First-principles data

r²SCAN predicts that Ti8SnGe7Sb4Te4 [Cmm2] has a net spin moment of 0.00 μB/atom.
r²SCAN predicts that the (101̄0) surface of Cd₄Te₃Se [P6₃mc, No. 186] has a surface ionisation energy of 5.57 eV.
r²SCAN gives ZnZr [Pnma, No. 62] a plasma energy of 2.60 eV, a vF,rms of 2.99 ×10⁵ m/s, a ρ0λ product of 23.5 ×10⁻¹⁶ Ω m², a minimum plasma frequency of 2.41 eV, a largest intraband plasma frequency of 2.86 eV and a ρλ product along the best axis of 19.2 ×10⁻¹⁶ Ω m².
r2SCAN+U gives the (110) surface of MoNaRb₂F₆ [Fm3̄m, No. 225] (top layer 2 F, then Rb₂NaMoF₂) a displacement of surface fluorine atoms away from the middle of the slab of -0.16 Å.
HSE predicts that P substituting for O (3-fold site) in Mn5O8 [R-3m] (1 in 16) has a total magnetic moment per cell of 37 μ_B and a max. atomic spin moment ms of 4.327 μ_B.
r²SCAN predicts that PtPdNb₆ [Pm3̄, No. 200] has a plasma energy of 2.79 eV, a vF,rms of 2.33 ×10⁵ m/s and a ρ0λ product of 16.3 ×10⁻¹⁶ Ω m².
r2SCAN with HSE06 band edges predicts that the interface between Cr and ZnS(110) (remark: this method failed a lab check: a barrier's change between two contacts on one III–V crystal; this method failed a lab check: a barrier's change between two nitrides or other such compounds on Si or Ge) has a φBn of 1.30 eV and a φBp of 2.05 eV.
Experimentally, SnZnCu2S4 (I-4) has a volume of 20.02 Å³/atom (293 K, diffraction). SevenNet-0 (machine-learned potential) gives stannite-type SnZnCu₂S₄ a volume per atom of 20.4 Å³ per atom.
r²SCAN gives GaZnPdMg₂ [P2₁/m, No. 11] a ħω_p (intraband, unscreened) of 5.37 eV, a smallest eigenvalue of the unscreened plasma frequency tensor of 4.36 eV, a lowest plasmon energy of 13.13 eV, a negative of the ratio of the real to the imaginary part of the permittivity at 633 nm of 0.69, a solar absorptivity of the opaque material of 29 % and a VLT (10 nm film) of 25 %.
r2SCAN with hybrid band edges predicts that InAlAs₂ with an a-Al₀.₆Si₀.₄O₁.₇ overlayer (remark: a learned potential made the glass; this method failed its lab check) has an electron barrier height of 2.585 eV and a hole barrier height of 4.193 eV.
r2SCAN+D3(BJ) gives SnMgAsP [I2₁2₁2₁, No. 24] (remark: doubtful: it includes the strain energy of another functional's geometry) an enthalpy of formation of -0.40 eV per atom.
r²SCAN predicts that Al₃AuSr₃Si₂ [P6̄2m, No. 189] has a real part ε1 of the complex permittivity for 633 nm light of 6.5 and an imaginary part of the dielectric function at 633 nm of 29.
PET-OMat-S (machine-learned potential) predicts that Al₂WTi₂ [C2/m, No. 12] has a volume per atom of 16.1 Å³ per atom.
HSE predicts that NiTi₂Si₂ [P4/mbm, No. 127] (on the lattice of Ti2IrSi2) has a N(E) within ~0.2 eV of EF of 0.360 states/eV per atom.
r2SCAN + SOC predicts that electrons in the conduction band of V₃AlO₉ [C2/c, No. 15] (remark: The electrons are so heavy that they may hop rather than move in bands, which the calculation assumes) has a Seebeck coefficient S at T = 300 K and doping concentration 1e+18 cm⁻³ of -687 μV K⁻¹, a Seebeck coefficient S at T = 300 K and doping concentration 1e+19 cm⁻³ of -489 μV K⁻¹, a Seebeck coefficient S at T = 300 K and doping concentration 1e+20 cm⁻³ of -293 μV K⁻¹ and a Seebeck coefficient S at T = 300 K and doping concentration 1e+21 cm⁻³ of -111 μV K⁻¹.
r²SCAN predicts that ZnRh₂YCa [Imm2, No. 44] has a density of states at the Fermi level of 0.44 per eV per atom.
r²SCAN predicts that SnAgMg₆ [P4/mmm, No. 123] has a minimum Mg–Ag interatomic distance of 3.04 Å, a shortest Mg–Mg bond length of 3.04 Å and a minimum Mg–Sn interatomic distance of 3.09 Å.
HSE gives BeSrK₂I₄Br₂ [C2/c, No. 15] a calculated smallest direct gap of 4.84 eV and a calculated band gap in the presence of spin-orbit coupling of 4.59 eV.
r2SCAN+rVV10 predicts that BaP₄Te₂ [Pnma, No. 62] has a net spin moment of 0.00 μB/atom.
r2SCAN+rVV10 predicts that Tb₃CeRb₃Se₈ [R3̄m, No. 166] has an enthalpy of formation of -1.99 eV per atom.
r²SCAN predicts that Cu₄Si [I4/m, No. 87] has a ρλ along the worst axis of 9.31 ×10⁻¹⁶ Ω m².
r²SCAN predicts that SrLaMg2Co [P4/mmm] (remark: metallic, and in good metals electrons carry most of the heat) has a bulk modulus divided by modulus of rigidity of 1.48, a longitudinal elastic wave velocity (vl) of 4.08 km s⁻¹, a vt of 2.44 km s⁻¹, a mean sound speed of 2.70 km s⁻¹, a Debye temperature TD of 263 K and a minimum phonon thermal conductivity of 0.54 W/(m K).
r2SCAN+SOC predicts that Al₄La₃ [Immm, No. 71] has a volume per atom of 28.2 Å³ per atom.
r²SCAN gives Ga₂ZnGeN₄ [Pc, No. 7] a phononic thermal conductivity κph parallel to the crystallographic a axis at 300 K from the BTE at the r2SCAN level of 86.97 W/(m K), a κL along b at 300 K (r2SCAN, phonon BTE) of 87.66 W/(m K), a c-axis lattice thermal conductivity at 300 K from the Boltzmann transport equation with r2SCAN of 97.36 W/(m K), a thermal-conductivity-weighted median phonon mean free path at 300 K from r2SCAN BTE calculations of 566.0 nm, a lattice contribution to the thermal conductivity at 300 K (directional average, single isotope per element, r2SCAN + BTE) of 98.77 W/(m K) and a four-phonon (4ph) share of scattering among the phonons responsible for heat transport at 300 K from the Peierls–Boltzmann equation in r2SCAN of 3.6 %.